Computed values

TlGaAl2Cl8 (P-3m1) was studied in DFT-HSE06, where its computed least direct gap equals 5.39 eV, its computed band gap with spin-orbit coupling equals 5.14 eV and its computed least direct gap with spin-orbit coupling equals 5.26 eV.

Within r²SCAN+rVV10, RbCdInBr6 (P312) is found to have a computed least direct gap of 3.25 eV.

LiAgMgCl4 (Imma) was studied in DFT-HSE06, where its computed least direct gap equals 4.80 eV and its computed band gap with spin-orbit coupling equals 4.74 eV.

Pu3HfO7 (Cmcm) was studied in DFT-HSE06, where its computed least direct gap equals 0.96 eV.

rubidium metaphosphate (Pnma) was studied in DFT-HSE06, where its computed least direct gap equals 6.58 eV, its density equals 2.99 g/cm³ and its energy above competing phases equals 9 meV/atom.

Within DFT-HSE06, C4H14CaN2O7 (P-1) is found to have a computed least direct gap of 6.49 eV and a computed band gap with spin-orbit coupling of 6.23 eV.

Within DFT-HSE06, FeCrF5 (P-1) is found to have a computed least direct gap of 3.46 eV.

Be3N2 (R-3c) was studied in DFT-r2SCAN, where its computed least direct gap equals 4.99 eV. When Be3N2 (Ia-3) is measured, the band gap is 3.8 eV (film, ellipsometry).

CeHf2MoO8 (Cmmm) was studied in DFT-HSE06, where its computed least direct gap equals 1.75 eV.

Mn2Am3Sb3O14 (R-3m) was studied in r²SCAN+U, where its computed least direct gap equals 0.65 eV and its computed band gap with spin-orbit coupling equals 0.31 eV.

Li2PbHfF8 (I-4) was studied in DFT-HSE06, where its computed least direct gap equals 7.38 eV, its computed band gap with spin-orbit coupling equals 6.54 eV and its computed least direct gap with spin-orbit coupling equals 6.61 eV.

InSb2Se4Br (C2/m) was studied in r²SCAN0, where its computed least direct gap equals 2.46 eV. Experiment gives it a band gap of 1.35 eV (UV-vis diffuse reflectance).

Ba3SnTeS4 (Cmcm) was studied in r²SCAN+rVV10, where its computed least direct gap equals 2.29 eV and its computed band gap with spin-orbit coupling equals 2.09 eV.

Within DFT-HSE06, lanthanum tungsten nitride (P4mm) is found to have a computed least direct gap of 0.63 eV, a computed band gap with spin-orbit coupling of 0.08 eV and a computed least direct gap with spin-orbit coupling of 0.49 eV. When LaWN3 (R3c) is measured, the smallest direct gap is 2.2 eV (powder) and the band gap is 1.2 eV (powder).

C12H16F6O6 (P2_12_12) was studied in DFT-HSE06, where its computed least direct gap equals 7.12 eV and its computed band gap with spin-orbit coupling equals 7.07 eV.

Within DFT-HSE06, half-Heusler ErAuSn (remark: 4f levels left out) is found to have a computed least direct gap of 1.48 eV.

Na3Er2BiTe6 (C2/m) was studied in r²SCAN+rVV10 (remark: 4f levels left out), where its computed least direct gap equals 2.40 eV.

Within r²SCAN+U, Sn2MoO6 (P321) is found to have a computed least direct gap of 1.51 eV and a computed band gap with spin-orbit coupling of 1.33 eV.

Ca4TiN4 (P-1) was studied in DFT-HSE06, where its computed least direct gap equals 2.63 eV, its density equals 3.12 g/cm³ and its energy above competing phases equals -52 meV/atom.

Cu4PdO5 (C2/c) was studied in DFT-HSE06, where its computed least direct gap equals 3.07 eV, its density equals 6.56 g/cm³ and its energy above competing phases equals -4 meV/atom.

Within DFT-r2SCAN, KTP-type KSnO(PO4) is found to have a computed least direct gap of 4.07 eV and a computed band gap with spin-orbit coupling of 4.08 eV.

Cs3Sb2Br6Cl3 (P-3m1) was studied in DFT-HSE06, where its computed least direct gap equals 2.55 eV, its computed band gap with spin-orbit coupling equals 2.45 eV and its computed least direct gap with spin-orbit coupling equals 2.45 eV.

InRuI6 (C2) was studied in DFT-HSE06, where its computed least direct gap equals 1.39 eV.

C7H2NBr3 (P2_1/m) was studied in r²SCAN+rVV10, where its computed least direct gap equals 3.33 eV.